DFT results

Ti₃VIn₂ (space group P3̄m1, no. 164) by r²SCAN -> (ρλ)_max (worst transport axis) 30.2 ×10⁻¹⁶ Ω m², transport spin polarization -58 %
La₂SiO₅ (space group C2/c, no. 15) by r²SCAN -> phonon contribution to the Helmholtz free energy (T = 50 K) 69 meV/atom, phonon contribution to the Helmholtz free energy (T = 100 K) 67 meV/atom, phonon contribution to the Helmholtz free energy (T = 200 K) 56 meV/atom, phonon contribution to the Helmholtz free energy (T = 298 K) 37 meV/atom, phonon contribution to the Helmholtz free energy (T = 600 K) -55 meV/atom, phonon contribution to the Helmholtz free energy (T = 1000 K) -232 meV/atom
Ag3Ga3SiSe8 (space group P-4), holes by HSE06 + SOC -> Seebeck coefficient α for a doping density of 1e+18/cm³ at 300 K 589 μV/K, Seebeck coefficient α for a doping density of 1e+19/cm³ at 300 K 393 μV/K, Seebeck coefficient α for a doping density of 1e+20/cm³ at 300 K 211 μV/K, Seebeck coefficient α for a doping density of 1e+21/cm³ at 300 K 61 μV/K
Cu3Au-type Pt₃In by r²SCAN -> average volume per atom 16 Å3/atom; vs expt.: volume = 15.86 Å³/atom (diffraction)
BaSr₂Zn₃O₆ (space group C2, no. 5), pressurized to 6 GPa by BEEF-vdW -> theoretical minimum vertical band gap 2.514 eV
Y2ScZnO (space group P4/mmm) by r²SCAN (remark: metallic, and in good metals electrons carry most of the heat) -> bulk/shear modulus ratio 1.42, speed of sound (longitudinal) 5.84 km s⁻¹, S-wave velocity VS 3.52 km s⁻¹, vm 3.89 km s⁻¹, TD 431 K, κ_min 0.99 W/(m K)
CaAl₂SnO₆ (space group R3, no. 146) by r²SCAN (remark: doubtful) -> orientationally averaged effective hole mass (harmonic average) 2.610 m_e
MoMn₄Fe₃ (space group R3̄m, no. 166), (101̄4) face by r²SCAN -> γ_surf 2.2 J/m^2
Na₂CaHf₃O₈ (space group R3m, no. 160) by r²SCAN -> energy above the hull (EAH) 92 meV/atom, cohesive energy of the solid 6.54 eV/atom, density 6.35 g/cc, formation energy per atom including spin-orbit coupling -3.246 eV/atom
LaMgBi₂ (space group P4/mmm, no. 123) by r2SCAN+rVV10 -> DOS at the Fermi level 0.52 per eV per atom
Ti₃Ni₅ (space group P4/mmm, no. 123), (110) face, 8.7 Å thick by r²SCAN -> γ_surf 2.0 J/m^2
Mg₁₂PtIn₃ (space group P4/mmm, no. 123) by r²SCAN -> (ρλ)_max (worst transport axis) 13.9 ×10⁻¹⁶ Ω m²
Ac₂AgIn₃ (space group Cm, no. 8) by r²SCAN -> DOS(EF) (with SOC) 0.52 per eV per atom
vacancy-ordered double perovskite Cs₂PtCl₆, uniaxially strained by -0.8% along [110] by HSE06 -> theoretical minimum vertical band gap 3.439 eV; vs expt.: unstrained Cs2PtCl6 (Fm-3m): optical gap = 2.16 eV (powder)
BaZnSn (space group P6̄m2, no. 187) by r²SCAN -> N_5d(EF) of Ba in states/(eV·Ba atom) 0.42, N_3d(EF) of Zn in states/(eV·Zn atom) 0.003, N_5s(EF) of Sn in states/(eV·Sn atom) 0.006, N_5p(EF) of Sn in states/(eV·Sn atom) 0.21
HfTaZn4 (space group F-43m) by r²SCAN -> imaginary part of the interband dielectric function at 3 eV 11, imaginary part of the interband dielectric function at 5 eV 10